Computed values

* ATH in P2₁2₁2₁, No. 19, holes: r²SCAN with spin–orbit coupling (remark: The holes are so heavy that they may hop rather than move in bands, which the calculation assumes) peak relaxation-time-normalized power factor at room temperature 17 ×10¹⁰ W/(m K² s), peak relaxation-time-normalized power factor at 600 K 18 ×10¹⁰ W/(m K² s), peak relaxation-time-normalized power factor at 900 K 19 ×10¹⁰ W/(m K² s)
* CaCuVTe3 in P21/m: r²SCAN+rVV10 mean phonon frequency ⟨ω⟩ for Ca atoms 142 cm⁻¹, mean phonon frequency ⟨ω⟩ for Cu atoms 116 cm⁻¹, mean phonon frequency ⟨ω⟩ for V atoms 166 cm⁻¹, mean phonon frequency ⟨ω⟩ for Te atoms 104 cm⁻¹
* GeAs₂Se₄ in R3̄m, No. 166, electrons: r²SCAN with spin–orbit coupling (remark: The undoped crystal's own electrons and holes change the coefficient by 10 μV/K or more up to 10¹⁸ per cm³ at 600 K and up to 10¹⁹ at 900 K, and the second set's often at heavier doping and lower temperature too. Those values hang on the gap, and on giving electrons and holes the same relaxation time. r2SCAN usually makes a gap too narrow. HSE06 gives these bands a gap of 0.75 eV) Seebeck coefficient (1e+19 cm⁻³ doping, 900 K) -302 μV K⁻¹, Seebeck coefficient (1e+20 cm⁻³ doping, 900 K) -266 μV K⁻¹, Seebeck coefficient (1e+21 cm⁻³ doping, 900 K) -140 μV K⁻¹
* MgO in Fm-3m, Lu substituting for Mg, 1 in 27: PBEsol calculated widest band gap in the vicinity of the Fermi level 4.284 eV, calculated electronic gap between occupied and empty levels 0.000 eV; vs expt.: undoped MgO (rock-salt, Fm-3m): band gap = 7.8 eV (approximate)
* Ra2GdNpO6 in Fm-3m: r²SCAN+U calculated bandgap 1.59 eV
* orthorhombic ZnGeN2 in Pna21: r²SCAN+D3 calculated smallest valence-to-conduction band separation at the same k-point 2.36 eV; vs expt.: band gap = 3.2 eV (powder, diffuse reflectance at room temperature)
* CuTe2Br in P21/c, electrons: r²SCAN with spin–orbit coupling (remark: The undoped crystal's own electrons and holes change the coefficient by 10 μV/K or more up to 10¹⁸ per cm³ at 600 K and up to 10¹⁹ at 900 K, and the second set's often at heavier doping and lower temperature too. Those values hang on the gap, and on giving electrons and holes the same relaxation time. r2SCAN usually makes a gap too narrow. HSE06 gives these bands a gap of 1.25 eV) Seebeck coefficient (1e+18 cm⁻³ doping, 900 K) -255 μV K⁻¹, Seebeck coefficient (1e+19 cm⁻³ doping, 900 K) -372 μV K⁻¹, Seebeck coefficient (1e+20 cm⁻³ doping, 900 K) -282 μV K⁻¹, Seebeck coefficient (1e+21 cm⁻³ doping, 900 K) -113 μV K⁻¹
* BaPt₂Si in Pnma, No. 62: r2SCAN average Bader volume per Ba atom 25.3 Å3, average Bader volume per Pt atom 27.5 Å3, average Bader volume per Si atom 10.1 Å3
* CrRuRh₂ in Pmm2, No. 25: r2SCAN Cr-site Vzz 0.36 ×10²¹ V/m², EFG asymmetry parameter η at the Cr site 1, magnitude of the Cr quadrupole coupling constant 1.30 MHz, highest Cr NQR frequency 0.751 MHz, Ru-site Vzz 1.31 ×10²¹ V/m², EFG asymmetry parameter η at the Ru site 0.44
* BaSrCa₂Sb₂O in I4mm, No. 107, -2.4% biaxial strain in the (001) plane: PBEsol0 frequency of the lowest Γ-point optical mode (negative values denote imaginary frequencies) 66.39 cm⁻¹
* Cu3AsS4 in P-43m: r²SCAN+SOC average DOS within approximately ±0.4 eV of the Fermi level 0.357 states/eV per atom
* Mg₈Ni₃Mn₂O₁₃ in Cm, No. 8: r²SCAN+U (remark: the magnetic order is undecided) magnetic moment 0.08 μ_B/atom
* Na₂Ta₂SeS₃ in P3m1, No. 156: r2SCAN hull distance 7 meV per atom, cohesive energy 4.98 eV per atom, volumetric mass density 6.63 g/cm3, spin-orbit-corrected formation energy per atom -1.290 eV per atom
* CsNa₂TlI₄ in P2/m, No. 10: r²SCAN+rVV10 effective mass of electrons along the crystallographic c axis 0.41 m₀, electron m* (∥ b) 0.56 m₀, electron effective mass perpendicular to the bc plane 1.3 m₀
* Ta2CSe2 in P-3m1: r²SCAN+rVV10 D(EF) 0.16 per eV per atom
* ScNi2Ga in P63/mmc: r2SCAN magnitude of the Ni quadrupole coupling constant 9.03 MHz, highest Ni NQR frequency 4.52 MHz, Ga-site Vzz 10.9 ×10²¹ V/m², EFG asymmetry parameter η at the Ga site 0.00, magnitude of the Ga quadrupole coupling constant 44.9 MHz, highest Ga NQR frequency 22.4 MHz